First-principles data

LaMn₂Si₂ [No. 139], without spin polarization
functional: r²SCAN
theoretical band-gap energy: 0.0 eV

LaSe(100)/Cr₂O₃(101̄1) stack
functional: r2SCAN+rVV10
remark: this method failed a lab check: work of separation
interface separation energy: 2.69 J m⁻²

NPdTi₂V [No. 123]
functional: r²SCAN
bulk modulus B0: 198 GPa

Pr2WC2 [P42/mnm]
functional: r²SCAN
remark: metallic, and in good metals electrons carry most of the heat
Pugh's ductility index (B/G): 1.89
speed of sound (longitudinal): 5.01 km/s
transverse sound velocity: 2.79 km/s
mean sound velocity vm: 3.11 km/s
Debye temperature θD: 353 K
minimum lattice thermal conductivity κ_min: 0.86 W/(m K)

FeGe₂O₆Zn [No. 15]
functional: r2SCAN+U
site-averaged Fe spin moment (incl. induced contributions): 4 μB

1H-AlCaSi, (101̄0) surface, a half layer of Ca termination above Si
functional: r²SCAN
electron work function: 3.0 eV

BaCaO₆Os [No. 149]
functional: r2SCAN shifted to the HSE06 gap
ordinary index no at 589 nm (E ⊥ c): 2.52
refractive index nc at 589 nm: 2.49

TiNbMoIr [F-43m]
functional: r²SCAN
formation energy per atom: -0.6 eV per atom

NiP₂W [No. 194], (0001) surface, Ni termination above P
functional: r²SCAN
electron work function: 4.7 eV

GeH₂S [No. 8]
functional: rev-vdW-DF2
volume: 20 Å³ per atom

AgPt₃Zr₈ [No. 123]
functional: r²SCAN
intraband plasma frequency: 4.12 eV
rms electron group velocity at EF: 5.34 ×10⁵ m/s
ρ0λ product: 16.2 ×10⁻¹⁶ Ω m²
plasma frequency along the direction where it is lowest: 2.93 eV
largest principal value of ωp: 4.61 eV
product of bulk resistivity and mean free path (ρ0λ) along the optimal axis: 12.8 ×10⁻¹⁶ Ω m²

Au₅CoFePt [No. 25]
functional: TM
density of states N(E) averaged over approximately EF ± 0.2 eV: 0.546 states/eV per atom
spin polarization ratio near the Fermi energy: -52.32 %
largest local spin magnetic moment μ_spin: 3.029 μB

Ba2InGaO5 [Imma], O vacancy, site 8g at 0.25 0.01 0.25
functional: DD-RSH-CAM
remark: further charges may be stable
(+2/+1) defect level above the top of the valence band: 2.78 eV
(+2/+1) defect level below the bottom of the conduction band: 1.34 eV
(+1/0) defect level above the top of the valence band: 3.08 eV
(+1/0) defect level below the bottom of the conduction band: 1.05 eV

PtSr₂Zn [No. 38]
functional: r²SCAN
density of states at the Fermi energy including spin-orbit interaction: 0.54 per eV per atom

IrCuZnGa [I-4m2], +2.4% biaxial strain in the (001) plane, other dimensions held
functional: PET-OMat-S (machine-learned potential)
ΔE vs. the undeformed cell: 15.36 meV per atom
mean in-plane normal stress in the tension-positive convention: 6.882 GPa

NiPr [No. 63]
functional: MACE-MPA-0 (a learned potential that was trained on PBE), at its own relaxed structure and not DFT's
formation energy per atom: -0.3 eV per atom
expt.: formation enthalpy = -56.2 kJ/mol (by direct synthesis calorimetry)

Al₅Mn [No. 182]
functional: r²SCAN
density of states at the Fermi level: 0.39 per eV per atom

Ni₃Pd₄Ta₂ [No. 12]
functional: r²SCAN
unscreened intraband plasma energy: 3.26 eV
minimum unscreened plasma energy over polarizations: 2.79 eV
solar-weighted absorptance of an optically thick sample: 42 %
VLT (10 nm film): 15 %
hyperbolic window width: 0.00 eV
⟨ε2^inter⟩ (800–2500 nm): 37

CsCuCoBr5 [P-1]
functional: r2SCAN+U+rVV10
Cs 5p electron count per atom (filled states): 6.0
band center ε_5p − E_VBM of occupied Cs states: -7.17 eV
Cu 3d electron count per atom (filled states): 9.5
band center ε_3d − E_VBM of occupied Cu states: -2.38 eV
Co 3d electron count per atom (filled states): 7.3
band center ε_3d − E_VBM of occupied Co states: -3.88 eV

Ba₃O₉W₂ [No. 166], valence-band holes
functional: HSE06 with spin–orbit coupling
Seebeck coefficient α for a doping density of 1e+18/cm³ at 600 K: 836 μV K⁻¹
Seebeck coefficient α for a doping density of 1e+19/cm³ at 600 K: 638 μV K⁻¹
Seebeck coefficient α for a doping density of 1e+20/cm³ at 600 K: 440 μV K⁻¹
Seebeck coefficient α for a doping density of 1e+21/cm³ at 600 K: 242 μV K⁻¹

Se₄V [No. 15], (111̄) surface, 2 Se termination above Se
functional: r2SCAN+rVV10
average surface stress (fxx + fyy)/2 (positive in tension): 0.0 N/m

Al₂La₄S [No. 12]
functional: r²SCAN
orbital-resolved DOS at EF for La 5d (eV⁻¹ per La atom): 0.86
orbital-resolved DOS at EF for La 4f (eV⁻¹ per La atom): 0.080
orbital-resolved DOS at EF for Al 3p (eV⁻¹ per Al atom): 0.51
orbital-resolved DOS at EF for S 3p (eV⁻¹ per S atom): 0.043

Ga₃Mg [No. 221]
functional: r²SCAN
ε2 at 0.5 eV excluding the intraband (Drude) term: 146
ε2 at 0.75 eV excluding the intraband (Drude) term: 109
ε2 at 1 eV excluding the intraband (Drude) term: 111
ε2 at 1.25 eV excluding the intraband (Drude) term: 69
ε2 at 1.5 eV excluding the intraband (Drude) term: 38
ε2 at 2 eV excluding the intraband (Drude) term: 16

CoMgNi [No. 74]
functional: r2SCAN with spin–orbit coupling
spin contribution to the magnetization: 0.62 T